crystal & symmetry & system & theory & remark & result & observed \\
\hline
Zn3Mg2SeS4 & I-4m2 & nitrogen replacing selenium & r2SCAN with HSE06 band edges & further charges may be stable & transition level above valence band (0/-1) 1.05 eV; transition level below conduction band (0/-1) 2.48 eV & - \\
α-sodium dodecahydrododecaborate & - & - & r2SCAN & - & formation energy -0.36 eV per atom & - \\
Al6Co5Pt & Cmmm & - & r2SCAN & doubtful & formation energy -0.63 eV per atom & - \\
zinc perrhenate (ZnRe2O8) & P-3m1 & free carriers (electrons) & HSE06 + spin-orbit coupling & - & highest power factor over relaxation time (300 K) 14 ×10¹⁰ W/(m K² s); highest power factor over relaxation time (600 K) 16 ×10¹⁰ W/(m K² s); highest power factor over relaxation time (900 K) 15 ×10¹⁰ W/(m K² s) & - \\
VRhAu & I4mm & - & revTPSS & doubtful: it includes the strain energy of another functional's geometry & formation energy -0.16 eV per atom & - \\
zinc selenite (ZnSeO3) & Pnma & oxygen self-interstitial & DD-RSH-CAM & further charges may be stable & transition level above valence band (0/-2) 3.96 eV; transition level below conduction band (0/-2) 2.37 eV & - \\
BiSnRb & P6_3mc & - & PBEsol & doubtful & static dielectric constant 22.1 & - \\
monazite-type LaAsO4 & P21/c & - & r2SCAN shifted to the HSE06 gap & - & refractive index at long wavelengths 1.85; electronic permittivity 3.42; refractive index at 589 nm 1.87; birefringence at long wavelengths 0.046; birefringence at 589 nm 0.048; Abbe number 52 & - \\
Pm-3m potassium magnesium fluoride (100)/F-43m gallium arsenide (100) interface & - & - & r2SCAN+rVV10 & - & work of separation 0.645 J/m²; shortest distance across 2.04 Å; interface dipole -0.663 eV & - \\
orthorhombic CsPbBr3 & Pnma & - & PBE0 & - & static dielectric constant 31.7 & static permittivity = 20.5 (MHz dielectric measurement) \\
Ir2RhHf & P4/mmm & - & r2SCAN & - & wavelength (dip in reflectance) 480 nm; reflectance (dip in reflectance) 42 % & - \\
CsCd(NO2)3 & R3 & - & r2SCAN & signs depend on the cell's orientation & Pockels coefficient (r33) 2.90 pm/V; Pockels coefficient (r11) -0.84 pm/V; Pockels coefficient (r13) 0.64 pm/V; Pockels coefficient (r41) -0.51 pm/V; Pockels coefficient (r51) 0.49 pm/V; Pockels coefficient (r22) 0.41 pm/V & - \\
CuK2RbF8 & P2/m & - & r2SCAN & - & magnetic moment 0.00 μB per atom & - \\
cadmium diarsenide (CdAs2) & I4_122 & - & HSE06 + spin-orbit coupling & - & undoped Seebeck coefficient (a, 600 K) -271 μV/K; undoped Seebeck coefficient (a, 900 K) -223 μV/K; undoped Seebeck coefficient (c, 600 K) -486 μV/K; undoped Seebeck coefficient (c, 900 K) -355 μV/K & - \\
CsCO2N4 & P-1 & - & r2SCAN & - & distance to the next valence band 0.20 eV & - \\
monoclinic HfO2 & P21/c & N on O's site next to S on O's site & HSE06 & a level of N_O–S_O may be missing & metastable transition level above valence band (+2/+1) 1.68 eV; metastable transition level below conduction band (+2/+1) 4.01 eV; metastable transition level above valence band (+1/0) 3.74 eV; metastable transition level below conduction band (+1/0) 1.95 eV; metastable transition level above valence band (0/-1) 2.09 eV; metastable transition level below conduction band (0/-1) 3.60 eV & - \\